According to r2SCAN, Y2In5Ga [Pbam] has an elastic modulus c11 of 99.2 GPa, an elastic modulus c12 of 42.9 GPa, an elastic modulus c13 of 43.9 GPa, an elastic modulus c22 of 99.7 GPa, an elastic modulus c23 of 41.3 GPa and an elastic modulus c33 of 104 GPa.
At the HISS level, In2AgAuCu [P3m1, trigonal] shows a density of states within about 0.2 eV of the Fermi energy of 0.219 states/eV per atom.
According to r2SCAN, half-Heusler LuPtBi [F-43m] has a crystallographic density Dx of 13.25 g/cm^3, a decomposition energy (negative if stable) of -172 meV per atom, an energy of cohesion of 5.19 eV atom⁻¹ and a N(EF) of 0.03 per eV per atom.
According to r2SCAN, AlRu4Ti3 [Pmmm, orthorhombic] has an electronic density of states at the Fermi level N(EF) of 0.29 per eV per atom.
At the r2SCAN level, Al5IrCr [P4/mmm, tetragonal] shows a N(EF) with SOC of 0.36 per eV per atom and a cohesion energy calculated with SO coupling of 4.41 eV atom⁻¹.
According to r2SCAN+U, Co5SbO8 [C2/c, monoclinic] has an elastic modulus c44 of 47.5 GPa, an elastic modulus c55 of 58.1 GPa, an elastic modulus c66 of 72.2 GPa, an elastic modulus c15 of 24.6 GPa, an elastic modulus c25 of -19.0 GPa and an elastic modulus c35 of 8.8 GPa.
According to r2SCAN, Au3AgLa2 [Fmmm, orthorhombic] has an EFG Vzz (Ag) of 14.3 ×10²¹ V/m² and an asymmetry parameter η of the Ag EFG tensor of 0.01.
At the r2SCAN level, Al4Ag2La [Cmmm, orthorhombic] shows a mean Bader atomic volume of lanthanum of 23.7 Å³, a mean Bader atomic volume of silver of 27.1 Å³ and a mean Bader atomic volume of aluminum of 15.6 Å³.
At the r2SCAN shifted to the HSE06 gap level, Mn2La2O3Se2 [I4/mmm, tetragonal] shows a theoretical E_onset − Eg of 0.58 eV, a direct absorption onset at α = 10 μm⁻¹ of 3.53 eV, an absorption coefficient at 589 nm from direct transitions of 0.00 per μm and a limiting efficiency of a 0.5-micrometre-thick solar cell based on the direct absorption spectrum of 2.6 %.
According to LDA, tetragonal zircon VBiO4 [I4_1/amd, tetragonal] has a volume of 14 Å^3/atom. As measured, it has a volume of 14.63 Å³/atom (diffraction).
At the HSE06 level, scheelite-type WCaO4 (101) (O termination above O, W and O, from the bulk band edges) shows a surface electron affinity χ of 4.7 eV.
At the r2SCAN level, TiAlKO4 [P31c, trigonal] shows a shortest Al–O bond length of 1.75 Å, a shortest Ti–O bond length of 1.80 Å and a shortest K–O bond length of 2.95 Å.